First-principles data

DFT-r2SCAN run on monoclinic ZrSeS₂ [P2₁/m] finished: r2SCAN gap without the coupling = 0.89 eV
DFT-HSE06 run on hexagonal Li₂₆AgBi₉ [P6̄2m] finished: computed band gap = 0.76 eV
DFT-r2SCAN run on rhombohedral Y₈CSe₃S₄ [R3̄m] finished: permittivity at 633 nm (ε1) = -2.7, permittivity at 633 nm (ε2) = 4.2
r²SCAN and r²SCAN+rVV10 run on SnS [P-1] finished: electronic permittivity = 12.6, ionic permittivity = 40.8, refractive index = 3.55, birefringence = 0.412, reflectance below the gap = 0.314, electronic polarisability = 9.39 Å³ per formula unit [lab value: SnS (Pnma): electronic permittivity = 19 (single crystal, along b, 300 K, oscillator fit to polarised far-infrared reflectivity); SnS (orthorhombic): refractive index = 3.6 (single crystal, infrared, extrapolated to zero wavelength, excluding lattice and free-carrier parts, infrared reflection)]
r²SCAN+rVV10 run on hexagonal WS₂(0001)/hexagonal AgCoO₂(0001) finished: work of separation = 1.04 J/m², shortest distance across = 2.29 Å, interface dipole = 0.57 eV
DFT-HSE06 run on hexagonal Hf₅Sn₃ [P6₃/mcm], neutral boron interstitial, 32-atom cell, Hf-rich (remark: doubtful: it includes the strain energy of another functional's geometry) finished: defect formation energy = -2.17 eV
r²SCAN+rVV10 run on tetragonal CuGaTe₂(110)/tetragonal Li₂CN₂(101) finished: work of separation = 0.30 J/m², shortest distance across = 2.00 Å, interface dipole = 1.04 eV
DFT-r2SCAN run on Ni12Sn3Ge [P4/mmm] finished: states at the Fermi level per eV per atom of its element (Ni 3d) = 0.54, states at the Fermi level per eV per atom of its element (Sn 5s) = 0.006, states at the Fermi level per eV per atom of its element (Sn 5p) = 0.069, states at the Fermi level per eV per atom of its element (Ge 4s) = 0.001, states at the Fermi level per eV per atom of its element (Ge 4p) = 0.072
r²SCAN+U run on orthorhombic Rb₂BaPuO₅ [Immm] finished: nearest neighbours (Pu–O) = 2.02 Å, nearest neighbours (Rb–O) = 2.82 Å, nearest neighbours (Ba–O) = 2.99 Å
r²SCAN+rVV10 shifted to the HSE06 gap run on triclinic C₁₄H₁₀N₄ [P1̄] finished: onset of direct absorption at 1 per μm = 3.54 eV, computed onset above band gap = 0.07 eV, direct absorption at 589 nm = 0.00 per μm, efficiency of an ideal solar cell 0.5 μm thick by direct absorption = 1.1 %
WC run on trigonal MgHgTe₂ [P3m1] finished: hole mass (harmonic mean over directions) = 0.128 m_e
DFT-r2SCAN run on trigonal NiMn₂O₆ [P3̄1m] finished: energy of formation = -1.53 eV per atom
r²SCAN+rVV10 run on glassy Zn₂₇.₃In₁₈.₂O₅₄.₅ (remark: a learned potential made the glass; this method failed its lab check; its conductivities tend to be low) finished: Allen-Feldman thermal conductivity (100 K) = 0.458 W/(m K), Allen-Feldman thermal conductivity (150 K) = 0.585 W/(m K), Allen-Feldman thermal conductivity (200 K) = 0.670 W/(m K), Allen-Feldman thermal conductivity (250 K) = 0.727 W/(m K), Allen-Feldman thermal conductivity (400 K) = 0.812 W/(m K), Allen-Feldman thermal conductivity (500 K) = 0.837 W/(m K)
r²SCAN+SOC run on tetragonal SrAu₂CuSn [I4̄m2] finished: energy of formation = -0.47 eV per atom
r²SCAN+rVV10 run on triclinic CsPuHCl₆ [P1] finished: magnetisation = 0.17 T
DFT-r2SCAN run on trigonal Cu₂In₃ [P3̄m1], cadmium replacing indium (11-fold site), 1 in 18 finished: density of states within about 0.4 eV of the Fermi level = 0.328 states/eV per atom
DFT-r2SCAN run on Au5Al3 [Cm] finished: electrons per atom (filled shells, Au 5d) = 9.6, band centre from the Fermi level (filled shells, Au 5d) = -5.40 eV, electrons per atom (filled shells, Al 3p) = 2.3, band centre from the Fermi level (filled shells, Al 3p) = -4.38 eV
r²SCAN+U run on tetragonal Sr₁₀MnRu₄O₂₀ [I4/mmm] finished: net moment = 0.02 μB per atom
DFT-r2SCAN run on hexagonal K₃Si(NO₃)F₆ [P6₃/mmc] finished: shear modulus = 14.1 GPa, Young's modulus = 35.8 GPa, Poisson ratio = 0.27, density = 2.76 g/cm³, hydrostatic bulk modulus = 25.8 GPa, universal anisotropy index = 0.55
DFT-r2SCAN run on MnRhCu14 [Amm2] finished: mean Bader basin volume (Mn) = 10.6 Å³, mean Bader basin volume (Rh) = 15.9 Å³, mean Bader basin volume (Cu) = 11.6 Å³
DFT-r2SCAN run on Co2Ni [C2/m] finished: shear modulus = 93.0 GPa, Young's modulus = 245 GPa, Poisson ratio = 0.32, density = 9.22 g/cm³, hydrostatic bulk modulus = 225 GPa, universal anisotropy index = 0.35
r²SCAN+rVV10 run on rhombohedral Rb₄ScNp₃S₈ [R3̄m] finished: energy above hull = 12 meV/atom, cohesive energy = 4.87 eV/atom, density = 5.12 g/cm³, formation energy with spin-orbit coupling = -1.897 eV/atom
r²SCAN+rVV10 run on monoclinic RbTl₃Br₆ [P2₁/c] finished: electron mass (at 5° from the normal to the bc plane) = 6.4 m_e, electron mass (along b) = 6.7 m_e, electron mass (at 5° from c) = 6.9 m_e
DFT-r2SCAN run on tetragonal MgFeRh₂ [P4/mmm] finished: colour CIELAB (L*) = 80, colour CIELAB (a*) = -2, colour CIELAB (b*) = -2, colour CIELAB (C*) = 3